Y3Au2Ag3 [P-62m], +2% uniaxial strain along [11-20] by r²SCAN -> lattice constant a 7.467 Å, lattice constant c 3.730 Å, density 8.960 g/cm³, mean distance to the nearest neighbour 2.938 Å, shortest distance from Y to its first shell of neighbours 2.950 Å, longest distance from Y to its first shell of neighbours 3.421 Å
GaAl5As2Sb4 [P3m1], silicon on the gallium site, 1 of 4 replaced by r²SCAN -> lattice constant a 4.241 Å, lattice constant c 20.90 Å, mean distance from the doped site to its 4 nearest neighbours 2.616 Å, change in volume per atom 0.070 %
L12-ordered Fe3Pt by rev-vdW-DF2 -> lattice constant a 3.710 Å [lab value: a = 3.73 Å (L1_2 cubic)]
Cu2ZnGeTe4 [Fmm2] by r²SCAN -> lattice constant a 8.523 Å, lattice constant b 8.525 Å, lattice constant c 11.98 Å, density 5.916 g/cm³, mean distance to the nearest neighbour 2.580 Å [lab value: Cu2ZnGeTe4 (stannite, I-42m): density 6.067 g/cm³ (300 K, X-ray)]
La-Au-Ag-Ga compound La2Au4AgGa3 [C222], tin on the gallium site (4-fold site), 1 of 9 replaced by r²SCAN -> lattice constant a 6.385 Å, lattice constant b 6.420 Å, lattice constant c 10.53 Å, mean distance from the doped site to its 4 nearest neighbours 2.836 Å, change in volume per atom 1.129 %
Nb-Ir compound NbIr [P4/mmm] by OFR2 -> lattice constant a 2.852 Å, lattice constant c 3.856 Å [lab value: a = 2.848, c = 3.859 Å (diffraction)]
LiEuPSe4 [Ama2] by revPBE+D3 -> lattice constant a 9.615 Å, lattice constant b 9.658 Å, lattice constant c 7.103 Å [lab value: a = 10.559, b = 10.415, c = 6.492 Å (crystal structure refinement, on the paper's own axes)]
NbSeTe, 2D sheet by r2SCAN+D3(BJ) -> lattice constant a 3.580 Å, mean distance to the nearest neighbour 2.666 Å, height between the outermost atoms 3.471 Å
Sr-Au-In compound SrAu4In [F-43m] by r²SCAN -> lattice constant a 8.004 Å
CaF2-type cobalt disilicide by PBE0 -> lattice constant a 5.293 Å [lab value: a = 5.35 Å (C1)]
corundum-type rhodium(III) oxide by r2SCAN0 -> lattice constant a 5.090 Å, lattice constant c 13.795 Å [lab value: a = 5.108, c = 13.81 Å (powder)]
PtTe [R-3m] by r2SCAN+D3(BJ) -> lattice constant a 3.956 Å, lattice constant c 20.21 Å, density 11.73 g/cm³, mean distance to the nearest neighbour 2.598 Å, shortest distance from Pt to its first shell of neighbours 2.598 Å, longest distance from Pt to its first shell of neighbours 2.725 Å [lab value: a = 3.963, c = 19.983 Å (ZrCl type, monoclinic structure described in idealised rhombohedral symmetry, hexagonal axes)]
Zn3S2Se [P63mc], Ga substituting for Zn (next to 3 S and 1 Se), 1 in 24 by r²SCAN -> lattice constant a 3.884 Å, lattice constant c 19.11 Å, mean distance from the doped site to its 4 nearest neighbours 2.467 Å, change in volume per atom 0.914 %
Ta5Ru [C2/m], -1% biaxial strain in the (001) plane by r²SCAN -> lattice constant a 10.23 Å, lattice constant b 3.215 Å, lattice constant c 6.558 Å, density 16.36 g/cm³, mean distance to the nearest neighbour 2.774 Å, shortest distance from Ta to its first shell of neighbours 2.763 Å
Sr3LaTaAl3O12 [Amm2], gallium on the aluminum site (site 2 of 2), 1 of 6 replaced by r²SCAN -> lattice constant a 3.893 Å, lattice constant b 10.90 Å, lattice constant c 10.93 Å, mean distance from the doped site to its 6 nearest neighbours 1.971 Å, change in volume per atom 0.961 %
Mg-Pd compound MgPd5 [Cmmm], under an applied pressure of 3 GPa by r²SCAN -> lattice constant a 3.839 Å, lattice constant b 11.79 Å, lattice constant c 3.918 Å, density 10.42 g/cm³, mean distance to the nearest neighbour 2.741 Å, shortest distance from Pd to its first shell of neighbours 2.739 Å